First-principles data

PBEsol+DMFT at 600 K predicts that cubic perovskite strontium chromite (SrCrO3) (double counting: following, kelvin: 600) has a DMFT magnetic-ion character of the band-edge states (lesser of the two edge values, 0 if there is no gap or a broad band defines it) of 0.0 % and an electronic heat capacity coefficient by DMFT of 26.0 mJ/(mol K²).
PBEsol+DMFT at 600 K predicts that alpha-Sr2VO4 in I4/mmm (double counting: following, kelvin: 600) has a DMFT magnetic-ion character of the band-edge states (lesser of the two edge values, 0 if there is no gap or a broad band defines it) of 0.0 % and an electronic heat capacity coefficient by DMFT of 34.3 mJ/(mol K²).
PBEsol+DMFT at 600 K gives LiCo4O8 in F-43m (double counting: following, kelvin: 600) a DMFT magnetic-ion character of the band-edge states (lesser of the two edge values, 0 if there is no gap or a broad band defines it) of 0.0 % and an electronic heat capacity coefficient by DMFT of 100 mJ/(mol K²).
PBEsol+DMFT at 600 K with a fixed double counting gives Ti3SnH2 in P42/mmc (double counting: fixed, kelvin: 600) a DMFT magnetic-ion character of the band-edge states (lesser of the two edge values, 0 if there is no gap or a broad band defines it) of 0.0 % and an electronic heat capacity coefficient by DMFT of 18.6 mJ/(mol K²).
PBEsol+DMFT at 600 K with a fixed double counting predicts that MgTi2Se4 in Fd-3m (double counting: fixed, kelvin: 600) has a DMFT magnetic-ion character of the band-edge states (lesser of the two edge values, 0 if there is no gap or a broad band defines it) of 0.0 % and an electronic heat capacity coefficient by DMFT of 60.9 mJ/(mol K²).
PBEsol+DMFT at 600 K predicts that YRu2O6 in P-31m (double counting: following, kelvin: 600) has a DMFT magnetic-ion character of the band-edge states (lesser of the two edge values, 0 if there is no gap or a broad band defines it) of 0.0 % and an electronic heat capacity coefficient by DMFT of 139.5 mJ/(mol K²).
PBEsol+DMFT at 600 K with a fixed double counting gives rock-salt titanium nitride (TiN) in Fm-3m (double counting: fixed, kelvin: 600) a DMFT magnetic-ion character of the band-edge states (lesser of the two edge values, 0 if there is no gap or a broad band defines it) of 0.0 % and an electronic heat capacity coefficient by DMFT of 2.4 mJ/(mol K²). In the lab, TiN (Fm-3m) shows a Sommerfeld coefficient of 2.5 mJ/(mol K²) (low-temperature specific heat).
PBEsol+DMFT at 600 K with a fixed double counting gives NiTa3S6 in P63/mcm (double counting: fixed, kelvin: 600) a DMFT magnetic-ion character of the band-edge states (lesser of the two edge values, 0 if there is no gap or a broad band defines it) of 0.0 % and an electronic heat capacity coefficient by DMFT of 37 mJ/(mol K²).
PBEsol+DMFT at 600 K gives LaNiO3 in Pm-3m (double counting: following, kelvin: 600) a DMFT magnetic-ion character of the band-edge states (lesser of the two edge values, 0 if there is no gap or a broad band defines it) of 0.0 % and an electronic heat capacity coefficient by DMFT of 7.5 mJ/(mol K²). As measured, LaNiO3 (R-3c) has a Sommerfeld coefficient of 11.7 mJ/(mol K²) (on a single crystal).
PBEsol+DMFT at 600 K with a fixed double counting predicts that NaNi2Se2 in I4/mmm (double counting: fixed, kelvin: 600) has a DMFT magnetic-ion character of the band-edge states (lesser of the two edge values, 0 if there is no gap or a broad band defines it) of 0.0 % and an electronic heat capacity coefficient by DMFT of 22.5 mJ/(mol K²).
PBEsol+DMFT at 600 K with a fixed double counting predicts that BaCo4S4 in Cmmm (double counting: fixed, kelvin: 600) has a DMFT magnetic-ion character of the band-edge states (lesser of the two edge values, 0 if there is no gap or a broad band defines it) of 0.0 % and an electronic heat capacity coefficient by DMFT of 151.2 mJ/(mol K²).
PBEsol+DMFT at 600 K predicts that KCo4O8 in I4/m (double counting: following, kelvin: 600) has a DMFT magnetic-ion character of the band-edge states (lesser of the two edge values, 0 if there is no gap or a broad band defines it) of 0.0 % and an electronic heat capacity coefficient by DMFT of 99 mJ/(mol K²).